[r2SCAN+U] Ba5V2.5Co2.5O14 in C2/m, no. 12, random solid solution: mean nearest neighbour distances (V–O) = 1.88 Å, mean nearest neighbour distances (Co–O) = 1.95 Å
[r²SCAN] Zr8C5N3 in R-3m, no. 166: highest phonon frequency = 658 cm-1, mean phonon frequency = 358 cm-1, Debye temperature of the mean phonon frequency = 686 K, widest phonon gap = 93 cm-1, zero point energy = 66.5 meV/atom, isochoric specific heat at 298 K = 0.368 J/(g K)
[HSE06+SOC] lead tin telluride PbSnTe2 in R3m, no. 160: undoped Seebeck coefficient (900 K) = -51 μV/K
[r²SCAN] potassium magnesium hydride K2MgH4 in I4/mmm, no. 139: strongest infrared line = 585 cm-1, strongest infrared line's intensity = 5474 km/mol, total infrared intensity = 10896 km/mol, highest polar longitudinal frequency = 1249 cm-1
[r²SCAN] LaMg2NbN4 in Pmn21: elastic constant (C44) = 41.8 GPa, elastic constant (C55) = 62.2 GPa, elastic constant (C66) = 53.2 GPa
[r2SCAN+rVV10] LaNi2(100) (Fd-3m)/Nb3Al2C(100) (P4_132): work of separation = 3.52 J/m², shortest distance across = 1.92 Å, contact potential = -1.03 eV
[r²SCAN] Ti2V2Ru in I4/mmm: electrons per atom (filled shells, Ti 3d) = 2.9, band centre from the Fermi level (filled shells, Ti 3d) = -1.87 eV, electrons per atom (filled shells, V 3d) = 3.9, band centre from the Fermi level (filled shells, V 3d) = -1.55 eV, electrons per atom (filled shells, Ru 4d) = 7.4, band centre from the Fermi level (filled shells, Ru 4d) = -2.76 eV
[r²SCAN] intermetallic YPd in Cmcm, no. 63: volume = 22.3 Å³/atom
[r²SCAN] caesium perchlorate (CsClO4) in P4/n, no. 85: bulk modulus = 17 GPa; vs measured: CsClO4 (Pnma): bulk modulus 15 GPa
[r2SCAN+rVV10] amorphous Sb39S34Se27 (remark: a learned potential made the glass; this method failed its lab check; its conductivities tend to be low): Allen-Feldman thermal conductivity at 300 K = 0.181 W/(m K), thermal diffusivity at 300 K = 0.132 mm²/s
[r2SCAN+SOC] NiRh4ZnGa2 in P4/mmm: spin magnetisation = 0.25 T
[r²SCAN] Cu2SiTe2S in Cmc2_1, no. 36: volume = 22.8 Å³/atom
[r2SCAN+rVV10] Ag(C2H6N2S)(CN) in P-1, no. 2: elastic constant (C44) = 12.3 GPa, elastic constant (C55) = 3.0 GPa, elastic constant (C66) = 7.4 GPa, elastic constant (C14) = 0.2 GPa, elastic constant (C15) = 4.0 GPa, elastic constant (C16) = 4.8 GPa
[SevenNet-l3i5+D3(BJ) (machine-learned potential)] Ruddlesden-Popper Ba2ZrO4 in I4/mmm, no. 139, biaxially strained by -4.5% in the (001) plane: lowest optical phonon at the zone centre (negative if imaginary) = 93.33 cm⁻¹
[r²SCAN] Y2Cu2O2TeS in P4mm, no. 99: nearest neighbours (Y–O) = 2.24 Å, nearest neighbours (Cu–S) = 2.35 Å, nearest neighbours (Cu–Te) = 2.69 Å
[r2SCAN+rVV10] Ta4BTe8 in Pbam, no. 55, B self-interstitial (B_i): binding energy of one added B atom = -1.46 eV, volume that one added B atom takes up = -3.6 Å³, change of the cell's net moment with one B atom added = 0.00 μB
[r²SCAN] titanium tantalum carbide Ti3Ta2C4 in C2/m, no. 12 (remark: metallic, and in good metals electrons carry most of the heat): electronic thermal conductivity by Wiedemann Franz at 300 K = 25 W/(m K), bulk over shear modulus = 1.51, longitudinal sound speed = 7.07 km/s, transverse sound speed = 4.19 km/s, mean sound speed = 4.64 km/s, Debye temperature = 611 K, minimum lattice thermal conductivity = 1.7 W/(m K)
[r²SCAN] calcium palladium arsenide CaPdAs in P-6m2, no. 187: electrons per atom (filled shells, Pd 4d) = 9.4, band centre from the Fermi level (filled shells, Pd 4d) = -3.10 eV, electrons per atom (filled shells, As 4s) = 1.7, band centre from the Fermi level (filled shells, As 4s) = -11.11 eV, electrons per atom (filled shells, As 4p) = 4.2, band centre from the Fermi level (filled shells, As 4p) = -2.85 eV
[r²SCAN] Zr3AuZn2 in P4/mmm: elastic constant (C11) = 144 GPa, elastic constant (C12) = 104 GPa, elastic constant (C13) = 116 GPa, elastic constant (C33) = 143 GPa, elastic constant (C44) = 59.4 GPa, elastic constant (C66) = 49.7 GPa
[r²SCAN] CaLa15Y4 in P4/mmm: volume = 38.2 Å³/atom
[SevenNet-l3i5 (machine-learned potential)] Y5PtS4 in I4/mmm: shear modulus (Hill average) = 29.33 GPa, Young's modulus (Hill average) = 79.40 GPa, elastic constant C11 = 129.9 GPa, elastic constant C12 = 104.8 GPa, elastic constant C13 = 41.66 GPa, elastic constant C33 = 178.6 GPa
[r²SCAN] Sc3NiPd2Sn3 in P-62m: energy of formation = -0.82 eV/atom
[HSE] zinc-blende AlAs in F-43m: calculated band gap = 2.09 eV; vs measured: band gap 2.16 eV
[r2SCAN with HSE06 band edges] CaO2 in C2/c, C on O's site, in equilibrium with the phases into which the crystal would decompose (remark: further charges may be stable): formation energy with Fermi level at valence band top (charge +2) = 3.22 eV, formation energy with Fermi level at valence band top (charge +1) = 5.13 eV, formation energy with Fermi level at valence band top (charge 0) = 6.40 eV
[r2SCAN+rVV10] K3Ag2CdCl9 in P-3m1: resistivity times mean free path along worst axis = 86.9 ×10⁻¹⁶ Ω m²
[GGA-PBEsol] intermetallic Fe3Co4Ni5 in Pmm2, no. 25, biaxially strained by +0.5% in the (001) plane: volume = 10.6 Å³/atom
[r²SCAN] calcium manganese arsenide Ca2MnAs2 in Cmc2_1, no. 36: shear modulus = 30.6 GPa, Young's modulus = 76.5 GPa, Poisson ratio = 0.25, density = 3.87 g/cm³, hydrostatic bulk modulus = 50.1 GPa, universal anisotropy index = 0.31
[r2SCAN+U] MgZn2FeSn2O8 in P222_1, no. 17: shear modulus = 67 GPa, Young's modulus = 176 GPa
[r2SCAN+rVV10] sodium gallium amide (NaGa(NH2)4) in P2_1/c, no. 14: energy above hull = 1 meV/atom, cohesive energy = 3.44 eV/atom, density = 1.95 g/cm³
[HSE] anatase TiO2 in I41/amd, N on O's site: metastable transition level above valence band (+6/+5) = 0.94 eV, metastable transition level below conduction band (+6/+5) = 2.71 eV, metastable transition level above valence band (+5/+4) = 2.27 eV, metastable transition level below conduction band (+5/+4) = 1.38 eV, metastable transition level above valence band (+4/+3) = 2.41 eV, metastable transition level below conduction band (+4/+3) = 1.24 eV
[r2SCAN+SOC] defect chalcopyrite HgAl2Te4, n-type conduction: Seebeck coefficient at 300 K (doping 1e+18 per cm³) = -410 μV/K, Seebeck coefficient at 300 K (doping 1e+19 per cm³) = -230 μV/K, Seebeck coefficient at 300 K (doping 1e+20 per cm³) = -91 μV/K, Seebeck coefficient at 300 K (doping 1e+21 per cm³) = -24 μV/K
[r²SCAN] hcp Ru in P63/mmc: bulk modulus = 341 GPa; vs measured: bulk modulus 321 GPa